For Nd, the electron affinity is 0.097 eV.

The electron affinity of Ce is 0.60 eV.

In the gas phase, F has an electron affinity of 3.40 eV as a free atom.

The electron affinity of B is 0.28 eV.

For Fe, the electron affinity is 0.15 eV.

The electron affinity of Al is 0.43 eV.